First-principles data

1. ordered Cd0.125Zn0.875S0.75Se0.25 (#156): HSE06 calculated minimum vertical band gap 2.484 eV, hole conductivity effective mass (directional harmonic mean) 0.448 mₑ
2. zinc indium sulfide (Zn5In2S8) (#119): HISS calculated minimum vertical band gap 3.139 eV; vs experimental value: Zn5In2S8 (P3m1): band gap = 2.88 eV (powder, diffuse reflectance)
3. potassium calcium phosphide (KCaP) (#129): PBEsol+D3(BJ) calculated minimum vertical band gap 1.982 eV
4. bismuth copper oxide (BiCuO2) (#194): AM05 calculated minimum vertical band gap 1.243 eV
5. lithium copper bismuth selenide (LiCuBi2Se4) (#10): BEEF-vdW (remark: doubtful: the gap is so narrow that the bands may be crossed or inverted) calculated minimum vertical band gap 0.710 eV
6. ordered Mg0.5Zn0.5O (#186): vdW-DF-C09 calculated minimum vertical band gap 1.777 eV; vs experimental value: Mg0.5Zn0.5O (alloy, P63mc): band gap = 4.5 eV (film)
7. thallium ytterbium fluoride (TlYbF3) (#221), at the lattice parameters of CsYbF3: r²SCAN+rVV10 (remark: 4f levels left out) calculated minimum vertical band gap 4.794 eV
8. intermetallic TiRuAl2 (#216), (001)-plane biaxial strain: -1.2%: PBE0 calculated minimum vertical band gap 1.548 eV
9. scandium aluminum nitride (Sc2AlN3) (#139), (001)-plane biaxial strain: +1%: PBE0 calculated minimum vertical band gap 2.201 eV
10. potassium thorium gold telluride (K2ThAu2Te4) (#12): HSE06 calculated minimum vertical band gap 1.164 eV
11. ordered In0.5Al0.5As0.75P0.25 (#25): HSE06 calculated minimum vertical band gap 1.665 eV
12. ordered GaTe0.5Se0.5, sheet, 2L, θ = 0°, Se-over-hollow registry: rev-vdW-DF2 calculated minimum vertical band gap 0.804 eV
13. rock-salt ZnO, -1% strain applied along the [001] axis: HSE06 calculated minimum vertical band gap 3.913 eV, energy relative to the unstrained structure 0.443 meV/atom, uniaxial stress σ (positive in tension) -1.470 GPa; vs experimental value: unstrained ZnO (P63mc): band gap = 3.4 eV (298 K)
14. ordered Sc0.4In0.2Al0.4N (#166): Hartree-Fock calculated minimum vertical band gap 10.45 eV
15. calcium titanium oxide (Ca3Ti2O7) (#139): PBEsol calculated minimum vertical band gap 2.247 eV; vs experimental value: Ca3Ti2O7 (Cmc21): band gap = 3.94 eV (single crystal, 300 K, optical absorption)
16. AgK2I2Br (#71): HSE12 calculated minimum vertical band gap 3.800 eV